DFT results

Q: What does r²SCAN give for GaZn3GdBaO7 (P63mc)?
A: The bulk modulus is 127 GPa.

When Ar (Fm-3m) is measured, the electron mass is 0.45 m_e (solid, from Wannier series of CH3I impurity, impurity exciton spectra).
Q: What does r2SCAN+D3(BJ) give for fcc Ar (Fm-3m)?
A: The mean electron effective mass is 0.57 m_e.

Q: What does r²SCAN give for Zn5La6Ge (Cmmm)?
A: The absorption of a small sphere in water (400 to 700 nm) is 19 μm²/μm³ and the absorption of a small sphere in water (700 to 1350 nm) is 4.4 μm²/μm³.

Task: estimate the vdW-DF2 result for NiZn2Cu3Na3O6 (P31m).
Answer: density of states within about 0.4 eV of the Fermi level 0.406 states/eV per atom, spin polarisation near the Fermi level -44.61 % and largest spin moment on one atom 1.301 μB

Task: estimate the r²SCAN result for SrRhPtGa2 (I-4m2).
Answer: states at the Fermi level per eV per atom of its element (Sr 4d) 0.38, states at the Fermi level per eV per atom of its element (Rh 4d) 0.35, states at the Fermi level per eV per atom of its element (Pt 5d) 0.13, states at the Fermi level per eV per atom of its element (Ga 4s) 0.055 and states at the Fermi level per eV per atom of its element (Ga 4p) 0.37

Q: What does r²SCAN give for Ga2AuMgBa (Imm2)?
A: The plasma frequency is 4.35 eV, the rms Fermi velocity is 6.07 ×10⁵ m/s, the resistivity times mean free path is 17.4 ×10⁻¹⁶ Ω m², the lowest plasma frequency is 4.12 eV, the highest plasma frequency is 4.59 eV and the resistivity times mean free path along best axis is 15.7 ×10⁻¹⁶ Ω m².

Task: estimate the GGA-PBEsol result for AgAsSe (Pnma).
Answer: volume 25 Å³/atom

Task: estimate the r²SCAN result for GdCs3F6 (I4/m).
Answer: electrons per atom (filled shells, Cs 5p) 5.9, band centre from the valence band top (filled shells, Cs 5p) -5.44 eV, electrons per atom (filled shells, Gd 5d) 1.0, band centre from the valence band top (filled shells, Gd 5d) -1.94 eV, electrons per atom (filled shells, Gd 4f) 7.1 and band centre from the valence band top (filled shells, Gd 4f) -0.66 eV

When TlS (I4/mcm) is measured, the formation enthalpy is -52.72 kJ/mol, or -0.2732 eV/atom (298 K).
Q: What does GGA-PBE give for tetragonal TlS (I4/mcm)?
A: The formation energy is -0.2 eV/atom.

Q: What does r²SCAN give for Zr9Mg3C2N10 (P31m)?
A: The volume is 12 Å³/atom.

Task: estimate the r2SCAN with HSE06 band edges result for the V_As defect in BiIr2Ti2As (Pm) (crystallographic site 1b, atomic coordinates (0.62, 0.5, 0.39)) (remark: further charges may be stable).
Answer: unpaired electrons (charge +1) 0.00, unpaired electrons (charge 0) 1 and unpaired electrons (charge -1) 2

Task: estimate the r²SCAN result for Ga4PtPd (P4/mmm).
Answer: interband ε2 (3 eV) 10 and interband ε2 (5 eV) 4.0

Experimentally, Pd3Co (alloy, Fm-3m) has a saturation moment per atom of 0.85 μB (magnetic induction).
Q: What does r²SCAN give for Pd3Co (P63/mmc)?
A: The net magnetic moment is 0.8 μB/atom.

Task: estimate the r2SCAN+rVV10 result for ordered Sr2Zn0.5Cd0.5Pb2OS6 (P-4).
Answer: mean electron effective mass 0.21 m_e

Q: What does r²SCAN give for Ga7Ir4La3 (C2/m)?
A: The width of hyperbolic range is 0.00 eV and the mean interband ε2 from 800 to 2500 nm is 44.

Task: estimate the r²SCAN result for Zr3Ru (P4/mmm).
Answer: density 7.73 g/cm³, energy above competing phases 43 meV/atom, cohesive energy 6.16 eV/atom and states at Fermi level 0.87 per eV per atom

Q: What does r²SCAN give for In2CuRh3 (P4/mmm)?
A: The plasma frequency is 4.57 eV, the rms Fermi velocity is 5.01 ×10⁵ m/s, the resistivity times mean free path is 13.0 ×10⁻¹⁶ Ω m², the lowest plasma frequency is 3.87 eV, the highest plasma frequency is 4.88 eV and the resistivity times mean free path along best axis is 11.3 ×10⁻¹⁶ Ω m².

Q: What does r2SCAN+U give for FeNiO3 (R3) (300 K)?
A: The frequency below which heat is carried (50%) is 86 cm-1 and the frequency below which heat is carried (90%) is 188 cm-1.

Q: What does r2SCAN+rVV10 give for KAgSn2Cl6 (P1)?
A: The hole mass (at 16° from [110]) is 0.92 m_e, the hole mass (at 15° from [101]) is 1.2 m_e and the hole mass (at 9° from [1−1−1]) is 3.8 m_e.

Task: estimate the r²SCAN result for Sn3ZnAu4Ba2 (P-4m2).
Answer: absorption of a small sphere in water (400 to 700 nm) 21 μm²/μm³ and absorption of a small sphere in water (700 to 1350 nm) 6.3 μm²/μm³

Task: estimate the r²SCAN result for Sc5Pd4Ga (P4/mmm) (remark: metallic, and in good metals electrons carry most of the heat).
Answer: bulk over shear modulus 2.71, longitudinal sound speed 5.04 km/s, transverse sound speed 2.50 km/s, mean sound speed 2.81 km/s, Debye temperature 319 K and minimum lattice thermal conductivity 0.81 W/(m K)

Q: What does r²SCAN give for SnRh2Hf2 (P4/mbm)?
A: The states at Fermi level with spin-orbit coupling is 0.27 per eV per atom.

Task: estimate the r2SCAN+rVV10 result for F-43m ZnTe(100) on P4/nmm NaMgAs(001).
Answer: work of separation 0.67 J/m², shortest distance across 2.46 Å and interface dipole 2.07 eV

Q: What does r2SCAN+U and HSE06 give for Mg2MnTaO6 (P1)?
A: The static dielectric constant is 18.